Calculations on N on O's site in BaSrZn2O2Se2 [P3m1] (site 1c at 2/3 1/3 0.93) with r2SCAN with HSE06 band edges yield a (+/0) level relative to the valence band maximum of 0.56 eV, a (+/0) level's depth below the conduction band minimum of 2.58 eV, a (0/-) level relative to the valence band maximum of 1.83 eV and a (0/-) level's depth below the conduction band minimum of 1.30 eV. Calculations on Ru3Co [R-3m] with r²SCAN yield a mass per unit volume of 11.60 g/cm³, an energy relative to competing phases of 64 meV per atom, an atomisation energy per atom of 5.84 eV atom⁻¹ and a N(E_F) of 0.87 per eV per atom. Calculations on TaZr4Ca3N8 [R-3m] with r2SCAN, for the best-conducting or the mean polarisation yield a lowest plasmon energy for the electric field along the most conductive direction or averaged over directions of 2.02 eV. With r²SCAN, we obtain for Sr2SnO4 [P42/ncm] (+2.4% biaxial strain in the (001) plane) a m_e* of 0.41 m0. Calculations on Pd3HfMg2 [Cmmm] with r²SCAN yield a principal component of the electric field gradient at the magnesium site of 0.37 ×10²¹ V/m², a Mg quadrupolar asymmetry parameter η_Q of 0.71, a magnitude of the Mg quadrupole coupling constant of 1.79 MHz, a Mg NQR frequency ν_NQR (highest line) of 0.498 MHz, a principal component of the electric field gradient at the hafnium site of -5.47 ×10²¹ V/m² and a Hf quadrupolar asymmetry parameter η_Q of 0.23. Calculations on GaTiFe2 [Fm-3m] with the RPA on formation and cohesion (on r2SCAN's orbitals) yield a RPA atomization energy per atom of 4.23 eV atom⁻¹. With r²SCAN, we obtain for Co12P7 [P-6] a C11 of 331 GPa, a C12 of 146 GPa, a C13 of 156 GPa, a C33 of 359 GPa and a C44 of 89.8 GPa. With r²SCAN, we obtain for Pt3Ni [I4/mmm] a real part of the dielectric function at 633 nm of -22 and an imaginary part of the dielectric function at 633 nm of 26. With rVV10, we obtain for a sheet of HfPt4S4Se6 [Cm] (1 layer) an energy of cleavage of 0.43 J/m². Calculations on the P_S defect in stibnite (Sb2S3) (multiplicity 4, Wyckoff letter c, fractional position 0.38, 0.25, 0.56) with r2SCAN+rVV10 with HSE06 band edges yield a (3+/+) level relative to the valence band maximum of 0.68 eV, a (3+/+) level's depth below the conduction band minimum of 1.15 eV, a (+/-) level relative to the valence band maximum of 0.83 eV and a (+/-) level's depth below the conduction band minimum of 1.00 eV. With HSE06, we obtain for TaNpNa2N4 [P2/m] a calculated band gap of 1.97 eV. With r²SCAN, we obtain for Co21Ge2B6 [Fm-3m] a Co 3d contribution to N(E_F) in states per eV per Co atom of 0.93, a Ge 4s contribution to N(E_F) in states per eV per Ge atom of 0.093, a Ge 4p contribution to N(E_F) in states per eV per Ge atom of 0.17 and a B 2p contribution to N(E_F) in states per eV per B atom of 0.19. With r²SCAN, we obtain for TiMnBa2S6 [R-3m] a maximum integrated spin magnetization within an atomic sphere of 3.14 μB. With r²SCAN, we obtain for Ta2GaF11 [Ibam] a magnitude of the Ta quadrupole coupling constant of 3594 MHz and a Ta NQR frequency ν_NQR (highest line) of 745 MHz. With r²SCAN, we obtain for Hf7As2P2 [Imm2] a number of 3p electrons per phosphorus atom in filled states of 3.6 and an E_F-referenced center of mass of the occupied P 3p partial DOS of -4.53 eV. Calculations on AlMnBr5 [C2/c] with r2SCAN+U+rVV10 yield an energy above the convex hull of 68 meV per atom and a mass per unit volume of 3.69 g/cm³. With LDA, we obtain for MnPtAg [I4mm] a calculated band gap of 0.00 eV. Calculations on TlK3F4 [Amm2] with r²SCAN yield a calculated direct gap E_g,dir with spin-orbit coupling included of 3.61 eV. With r2SCAN+rVV10, we obtain for AuGaSe2 [P42/m] (at 300 K) a median mean free path of heat-carrying phonons of 17 nm, a median v_g of heat-carrying phonons of 1.3 km/s and a median phonon scattering time for heat-carrying modes of 18 ps. Calculations on SnRh6Sb [Fm-3m] with mBEEF yield a formation energy from the elements of -0.33 eV atom⁻¹. With r²SCAN, we obtain for YB4 [P4/mbm] a modulus of rigidity (G) of 149 GPa, a modulus of elasticity of 351 GPa, a Poisson's ratio ν of 0.18, a mass per unit volume of 4.33 g/cm³, a bulk modulus under hydrostatic loading of 183 GPa and a universal anisotropy index (5G_V/G_R + K_V/K_R − 6) of 0.43. As measured, it has a Young's modulus of 350 GPa, a density of 4.36 g/cm³ (tetragonal, theoretical density) and a bulk modulus of 185 GPa (powder, high-pressure X-ray diffraction). With r2SCAN+rVV10, we obtain for the (100) surface of Cu(SCN)2 [P-1] (ending in S over C) a γ_surf of 0.17 J/m². Calculations on Sr2ZrPbO6 [P21/c] with PBEsol yield a m_e* of 0.48 m0. With HSE06 with spin–orbit coupling, we obtain for the junction between AlP0.8125As0.1875 and aluminum phosphide, coherently strained to (001)-oriented AlP a band offset CBM(second layer) − CBM(first layer) of -0.00489 eV, a band offset VBM(first layer) − VBM(second layer) of 0.173 eV, a calculated bandgap of the first layer of 2.08 eV and a calculated bandgap of the second layer of 2.25 eV. With r2SCAN with HSE06 band edges, we obtain for the V_Ta defect in TaBa3NaO6 [R-3c] (remark: further charges may be stable) a 300 K emission peak width (FWHM) for capture of a CBM electron by the -4 charge state of 0.50 eV. With r2SCANh, we obtain for NaCl-type LiBr a TO(Γ) frequency of 156 1/cm. Experiment gives LiBr (Fm-3m) a zone-centre TO phonon of 170.9 cm⁻¹ (300 K). Calculations on monolayer GaSe on Ag(111) with r2SCAN+rVV10 with HSE06 band edges (remark: this method failed a lab check: a barrier's change between two contacts, against spectra) yield an n-type Schottky barrier of 0.596 eV and a p-type Schottky barrier of 2.39 eV. Calculations on Co4VHf [F-43m] with r²SCAN yield a magnitude of the spin contribution to the vanadium magnetic moment in the presence of SOC of 1.60 μB, a magnitude of the spin contribution to the cobalt magnetic moment in the presence of SOC of 1.54 μB and a net spin magnetic moment including spin–orbit interaction of 7.15 μB per formula unit. With r2SCAN+rVV10, we obtain for Nb2Cs5S4Cl9 [Immm] a one-dimensional rms displacement of Cs atoms at 0 K of 0.050 Å, a one-dimensional rms displacement of Nb atoms at 0 K of 0.039 Å, a one-dimensional rms displacement of S atoms at 0 K of 0.056 Å and a one-dimensional rms displacement of Cl atoms at 0 K of 0.062 Å. Calculations on Cd2ZnC10N4O8H14Cl4 [P-1] with PBEsol yield an atomic volume of 12.2 Å3/atom. Calculations on Al2GeO6H2 [C2/c] with r²SCAN yield a one-dimensional rms displacement of Al atoms at 0 K of 0.043 Å, a one-dimensional rms displacement of Ge atoms at 0 K of 0.033 Å, a one-dimensional rms displacement of O atoms at 0 K of 0.052 Å and a one-dimensional rms displacement of H atoms at 0 K of 0.145 Å. With HSE06, we obtain for ordered Sc0.5In0.25Al0.25N [P2/m] (uniaxial strain ∥ [100]: +1.2%) a calculated smallest valence-to-conduction band gap at the same k-point of 2.728 eV.